Task: estimate the DFT (r2SCAN) result for YMn3Si2 (space group P6/mmm, No. 191).
Answer: average volume per atom 15.8 Å³/atom

In the lab, CsCd(NO2)3 (R3) shows a volume of 14.77 Å³/atom (diffraction).
Q: What does DFT (r2SCAN) give for CsCd(NO2)3 (space group R3, No. 146)?
A: The average volume per atom is 14.7 Å³/atom.